Simulation summary

crystal & space group & case & expt. & functional & remark & result \\
\hline
film of rhombohedral KPrS$_2$ (0001) on cubic Ge (110), coincidence cell 2 & - & - & - & r2SCAN+rVV10 & - & work of separation 0.257 J/m²; shortest distance across 3.46 Å; interface dipole -2.31 eV \\
Pt$_3$Ni$_4$Cu intermetallic & I4/mmm & pressurized to 15 GPa & - & rVV10 & doubtful & magnetic moment 0.4 μB per atom \\
Y$_2$SnTe (yttrium tin telluride) & I4$_1$/amd & - & - & r2SCAN+rVV10 & - & colour CIELAB (L*) 68; colour CIELAB (a*) 0.00; colour CIELAB (b*) 2; colour CIELAB (C*) 2 \\
FeCo3Pt4 & Pmma & - & - & r2SCAN & - & resistivity times mean free path along worst axis 13.8 ×10⁻¹⁶ Ω m²; spin polarisation of current 59 % \\
LaGaSe$_2$ (lanthanum gallium selenide) & C2 & - & - & r2SCAN+rVV10 & - & shear modulus 39.2 GPa; Young's modulus 97.7 GPa; Poisson ratio 0.25; density 6.18 g/cm³; hydrostatic bulk modulus 63.9 GPa; universal anisotropy index 0.37 \\
ZrSSe & P3m1 & pressurized to 1.5 GPa & ZrSSe (alloy, P-3m1) at ambient pressure: band gap = 1.32 eV (optical absorption) & LDA & doubtful: the gap is so narrow that the bands may be crossed or inverted & calculated band gap 0.1 eV \\
ordered In$_{0.75}$Al$_{0.25}$Sb & P-43m & In 3d5/2 core electrons & - & HSE06 & - & binding energy from the valence band top 441.44 eV \\
GdYCr2O8 & I-4m2 & - & - & r2SCAN+U & - & magnetisation 0.65 T \\